First-principles data

r²SCAN gives the Sc-Zr-Bi compound ScZrBi in P4/nmm an Eliashberg coupling constant λ of 0.46, a percentage of the electron-phonon coupling constant λ from the three lowest branches of 35 %, a superconducting transition temperature of 0.51 K, a superconducting Tc from anisotropic theory of 0.56 K, a McMillan Tc of 0.64 K and an Allen–Dynes Tc of 0.65 K.
r²SCAN gives Ti3O2 (titanium oxide) in R-3c an Eliashberg coupling constant λ of 0.22, a percentage of the electron-phonon coupling constant λ from the three lowest branches of 32 %, a superconducting transition temperature of 0.00 K, a superconducting Tc from anisotropic theory of 0.00 K, a Sommerfeld constant γ including the electron-phonon factor (1 + λ) of 3.4 mJ/(K² mol of formula units) and a spin-summed density of states at the Fermi energy of 0.24 per eV per atom.
r²SCAN predicts that epsilon-nickel nitride has an Eliashberg coupling constant λ of 0.31, a percentage of the electron-phonon coupling constant λ from the three lowest branches of 19 %, a superconducting transition temperature of 0.00 K, a superconducting Tc from anisotropic theory of 0.00 K, a Sommerfeld constant γ including the electron-phonon factor (1 + λ) of 7.2 mJ/(K² mol of formula units) and a spin-summed density of states at the Fermi energy of 0.59 per eV per atom.
PBEsol + SOC predicts that the V-Ir compound VIr3 in Pm-3m has an Eliashberg coupling constant λ of 0.28, a percentage of the electron-phonon coupling constant λ from the three lowest branches of 21 %, a superconducting transition temperature of 0.00 K, a superconducting Tc from anisotropic theory of 0.00 K, a Sommerfeld constant γ including the electron-phonon factor (1 + λ) of 6.1 mJ/(K² mol of formula units) and a spin-summed density of states at the Fermi energy of 0.50 per eV per atom.
PBEsol + SOC gives CaIr2Si2 in I4/mmm an Eliashberg coupling constant λ of 0.21, a percentage of the electron-phonon coupling constant λ from the three lowest branches of 28 %, a superconducting transition temperature of 0.00 K, a superconducting Tc from anisotropic theory of 0.00 K, a Sommerfeld constant γ including the electron-phonon factor (1 + λ) of 3.9 mJ/(K² mol of formula units) and a spin-summed density of states at the Fermi energy of 0.28 per eV per atom.
PBEsol + SOC predicts that BaPtAs2 (barium platinum arsenide) in Cmcm has an Eliashberg coupling constant λ of 0.51, a percentage of the electron-phonon coupling constant λ from the three lowest branches of 17 %, a superconducting transition temperature of 0.95 K, a superconducting Tc from anisotropic theory of 1.1 K, a McMillan Tc of 1.1 K and an Allen–Dynes Tc of 1.1 K.
r²SCAN predicts that Y2MgGe2 in P4/mbm has an Eliashberg coupling constant λ of 0.19, a percentage of the electron-phonon coupling constant λ from the three lowest branches of 8 %, a superconducting transition temperature of 0.00 K, a superconducting Tc from anisotropic theory of 0.00 K, a Sommerfeld constant γ including the electron-phonon factor (1 + λ) of 3.3 mJ/(K² mol of formula units) and a spin-summed density of states at the Fermi energy of 0.24 per eV per atom.
r²SCAN gives the Li-Pd-In compound LiPdIn2 in Fm-3m an Eliashberg coupling constant λ of 0.40, a percentage of the electron-phonon coupling constant λ from the three lowest branches of 58 %, a superconducting transition temperature of 0.16 K, a superconducting Tc from anisotropic theory of 0.19 K, a McMillan Tc of 0.19 K and an Allen–Dynes Tc of 0.19 K.
r²SCAN predicts that Ti3TaC4 (titanium tantalum carbide) in Pm-3m has an Eliashberg coupling constant λ of 0.38, a percentage of the electron-phonon coupling constant λ from the three lowest branches of 21 %, a superconducting transition temperature of 0.45 K, a superconducting Tc from anisotropic theory of 0.53 K, a McMillan Tc of 0.55 K and an Allen–Dynes Tc of 0.55 K.
r²SCAN gives the Y-Ir-Pt-Sn compound Y3IrPt2Sn3 in P-62m an Eliashberg coupling constant λ of 0.22, a percentage of the electron-phonon coupling constant λ from the three lowest branches of 20 %, a superconducting transition temperature of 0.00 K, a superconducting Tc from anisotropic theory of 0.00 K, a Sommerfeld constant γ including the electron-phonon factor (1 + λ) of 9.7 mJ/(K² mol of formula units) and a spin-summed density of states at the Fermi energy of 0.38 per eV per atom.
r²SCAN predicts that Ti3GaN (titanium gallium nitride) in Cmcm has an Eliashberg coupling constant λ of 0.37, a percentage of the electron-phonon coupling constant λ from the three lowest branches of 16 %, a superconducting transition temperature of 0.27 K, a superconducting Tc from anisotropic theory of 0.32 K, a McMillan Tc of 0.31 K and an Allen–Dynes Tc of 0.31 K.
PBEsol + SOC gives the Ti-Nb-Ir compound TiNb5Ir2 in P-4m2 an Eliashberg coupling constant λ of 0.35, a percentage of the electron-phonon coupling constant λ from the three lowest branches of 11 %, a superconducting transition temperature of 0.10 K, a superconducting Tc from anisotropic theory of 0.00 K, a McMillan Tc of 0.11 K and an Allen–Dynes Tc of 0.11 K.
r²SCAN predicts that CNb3Si in Cmcm has an Eliashberg coupling constant λ of 0.46, a percentage of the electron-phonon coupling constant λ from the three lowest branches of 20 %, a superconducting transition temperature of 1.2 K, a superconducting Tc from anisotropic theory of 1.3 K, a McMillan Tc of 1.3 K and an Allen–Dynes Tc of 1.4 K.
PBEsol + SOC predicts that HfVSi in P4/nmm has an Eliashberg coupling constant λ of 0.22, a percentage of the electron-phonon coupling constant λ from the three lowest branches of 22 %, a superconducting transition temperature of 0.00 K, a superconducting Tc from anisotropic theory of 0.00 K, a Sommerfeld constant γ including the electron-phonon factor (1 + λ) of 3.6 mJ/(K² mol of formula units) and a spin-summed density of states at the Fermi energy of 0.42 per eV per atom.
r²SCAN predicts that Mg5Ga2 in Ibam has an Eliashberg coupling constant λ of 0.40, a percentage of the electron-phonon coupling constant λ from the three lowest branches of 18 %, a superconducting transition temperature of 0.26 K, a superconducting Tc from anisotropic theory of 0.29 K, a McMillan Tc of 0.30 K and an Allen–Dynes Tc of 0.31 K.
r²SCAN predicts that Y2Pt2In in P4/mbm has an Eliashberg coupling constant λ of 0.56, a percentage of the electron-phonon coupling constant λ from the three lowest branches of 22 %, a superconducting transition temperature of 1.1 K, a superconducting Tc from anisotropic theory of 1.3 K, a McMillan Tc of 1.3 K and an Allen–Dynes Tc of 1.3 K.
r²SCAN gives holmium dodecaboride in Fm-3m an Eliashberg coupling constant λ of 0.29, a percentage of the electron-phonon coupling constant λ from the three lowest branches of 24 %, a superconducting Tc without 4f moments of 0.00 K, a superconducting transition temperature from an anisotropic calculation without 4f moments of 0.00 K, a Sommerfeld constant γ including the electron-phonon factor (1 + λ) of 2.9 mJ/(K² mol of formula units) and a spin-summed density of states at the Fermi energy of 0.07 per eV per atom.
r²SCAN gives ordered ScSe0.25S0.75 in Cmmm an Eliashberg coupling constant λ of 0.53, a percentage of the electron-phonon coupling constant λ from the three lowest branches of 23 %, a superconducting transition temperature of 1.9 K, a superconducting Tc from anisotropic theory of 2.3 K, a McMillan Tc of 2.1 K and an Allen–Dynes Tc of 2.1 K.
PBEsol + SOC gives ordered Hf0.5Ti0.5N in P4/mmm an Eliashberg coupling constant λ of 0.85, a percentage of the electron-phonon coupling constant λ from the three lowest branches of 40 %, a superconducting transition temperature of 12 K, a superconducting Tc from anisotropic theory of 14 K, a McMillan Tc of 13 K and an Allen–Dynes Tc of 14 K.
r²SCAN gives Ba3Ti2O6 (barium titanium oxide) in I4/mmm an Eliashberg coupling constant λ of 0.30, a percentage of the electron-phonon coupling constant λ from the three lowest branches of 7 %, a superconducting transition temperature of 0.00 K, a superconducting Tc from anisotropic theory of 0.00 K, a Sommerfeld constant γ including the electron-phonon factor (1 + λ) of 7.7 mJ/(K² mol of formula units) and a spin-summed density of states at the Fermi energy of 0.23 per eV per atom.
r²SCAN predicts that SSe2SiY4 in P2/m has an Eliashberg coupling constant λ of 0.30, a percentage of the electron-phonon coupling constant λ from the three lowest branches of 13 %, a superconducting transition temperature of 0.00 K, a superconducting Tc from anisotropic theory of 0.00 K, a Sommerfeld constant γ including the electron-phonon factor (1 + λ) of 8.1 mJ/(K² mol of formula units) and a spin-summed density of states at the Fermi energy of 0.33 per eV per atom.
r²SCAN gives the La-Ni-In compound La2Ni2In in P4/mbm an Eliashberg coupling constant λ of 0.71, a percentage of the electron-phonon coupling constant λ from the three lowest branches of 22 %, a superconducting transition temperature of 2.6 K, a superconducting Tc from anisotropic theory of 2.7 K, a McMillan Tc of 2.8 K and an Allen–Dynes Tc of 2.9 K. Measurements on it find an electron–phonon coupling constant of 0.46 (single crystal, by McMillan's formula, McMillan equation) and a superconducting temperature of 0.89 K (on a single crystal).
r²SCAN gives the Pd-In compound Pd2In in Pnma an Eliashberg coupling constant λ of 0.27, a percentage of the electron-phonon coupling constant λ from the three lowest branches of 19 %, a superconducting transition temperature of 0.00 K, a superconducting Tc from anisotropic theory of 0.00 K, a Sommerfeld constant γ including the electron-phonon factor (1 + λ) of 3.6 mJ/(K² mol of formula units) and a spin-summed density of states at the Fermi energy of 0.41 per eV per atom.
PBEsol + SOC predicts that the Cu-Hf-In compound Cu2HfIn in Fm-3m has an Eliashberg coupling constant λ of 0.29, a percentage of the electron-phonon coupling constant λ from the three lowest branches of 53 %, a superconducting transition temperature of 0.00 K, a superconducting Tc from anisotropic theory of 0.00 K, a Sommerfeld constant γ including the electron-phonon factor (1 + λ) of 3.9 mJ/(K² mol of formula units) and a spin-summed density of states at the Fermi energy of 0.32 per eV per atom.
r²SCAN predicts that the Mg-Cu-In compound MgCu4In in F-43m has an Eliashberg coupling constant λ of 0.37, a percentage of the electron-phonon coupling constant λ from the three lowest branches of 30 %, a superconducting transition temperature of 0.13 K, a superconducting Tc from anisotropic theory of 0.15 K, a McMillan Tc of 0.15 K and an Allen–Dynes Tc of 0.15 K.
PBEsol + SOC predicts that Y3SnC (yttrium tin carbide) in Pm-3m has an Eliashberg coupling constant λ of 0.22, a percentage of the electron-phonon coupling constant λ from the three lowest branches of 16 %, a superconducting transition temperature of 0.00 K, a superconducting Tc from anisotropic theory of 0.00 K, a Sommerfeld constant γ including the electron-phonon factor (1 + λ) of 6.0 mJ/(K² mol of formula units) and a spin-summed density of states at the Fermi energy of 0.41 per eV per atom.
PBEsol + SOC predicts that the Ba-Al-Pb compound Ba5Al5Pb in P-6m2 has an Eliashberg coupling constant λ of 0.40, a percentage of the electron-phonon coupling constant λ from the three lowest branches of 17 %, a superconducting transition temperature of 0.17 K, a superconducting Tc from anisotropic theory of 0.18 K, a McMillan Tc of 0.21 K and an Allen–Dynes Tc of 0.22 K.
r²SCAN gives antiperovskite La3InN in Pm-3m an Eliashberg coupling constant λ of 0.33, a percentage of the electron-phonon coupling constant λ from the three lowest branches of 15 %, a superconducting transition temperature of 0.00 K, a superconducting Tc from anisotropic theory of 0.00 K, a Sommerfeld constant γ including the electron-phonon factor (1 + λ) of 6.9 mJ/(K² mol of formula units) and a spin-summed density of states at the Fermi energy of 0.44 per eV per atom.
r²SCAN gives dysprosium nickel borocarbide in I4/mmm an Eliashberg coupling constant λ of 0.71, a percentage of the electron-phonon coupling constant λ from the three lowest branches of 35 %, a superconducting Tc without 4f moments of 6.8 K, a superconducting transition temperature from an anisotropic calculation without 4f moments of 12 K, a critical temperature Tc from McMillan's formula with 4f magnetism ignored of 7.8 K and a superconducting Tc^AD with 4f magnetism ignored of 8.1 K. Experimentally, DyNi2B2C (I4/mmm) has a superconducting temperature of 6 K.
GGA-PBEsol gives the Mg-Co-Ga compound Mg3Co2Ga7 in C2/c an Eliashberg coupling constant λ of 0.35, a percentage of the electron-phonon coupling constant λ from the three lowest branches of 9 %, a superconducting transition temperature of 0.00 K, a superconducting Tc from anisotropic theory of 0.11 K, a Sommerfeld constant γ including the electron-phonon factor (1 + λ) of 14 mJ/(K² mol of formula units) and a spin-summed density of states at the Fermi energy of 0.38 per eV per atom.
r²SCAN predicts that the Pd-Ag compound PdAg2 in C2/m has an Eliashberg coupling constant λ of 0.09, a percentage of the electron-phonon coupling constant λ from the three lowest branches of 19 %, a superconducting transition temperature of 0.00 K, a superconducting Tc from anisotropic theory of 0.00 K, a Sommerfeld constant γ including the electron-phonon factor (1 + λ) of 2.2 mJ/(K² mol of formula units) and a spin-summed density of states at the Fermi energy of 0.28 per eV per atom.
r²SCAN predicts that CrB-type ScSi in Cmcm has an Eliashberg coupling constant λ of 0.24, a percentage of the electron-phonon coupling constant λ from the three lowest branches of 33 %, a superconducting transition temperature of 0.00 K, a superconducting Tc from anisotropic theory of 0.00 K, a Sommerfeld constant γ including the electron-phonon factor (1 + λ) of 2.9 mJ/(K² mol of formula units) and a spin-summed density of states at the Fermi energy of 0.49 per eV per atom.